V4O7 [P-1]; DFT (PBE); formation energy per atom -2.34 eV per atom; vs experiment: formation enthalpy -2.536 eV/atom (powder, 298.15 K, combustion calorimetry)
Cd4SeS3 [Pmn21]; r2SCAN and r2SCAN+rVV10; maximum Pockels coefficient r_max 3.19 pm/V; maximum electro-optic figure of merit n³r 43.4 pm/V; largest electro-optic n³r normalised to the permittivity along the field 4.64 pm/V
MnNi5Ag6 [Immm]; BLYP; net spin moment 0.43 μB/atom
Fe3Pt12Cu [P4/mmm]; r2SCAN meta-GGA; mean atomic volume 14.6 A^3/atom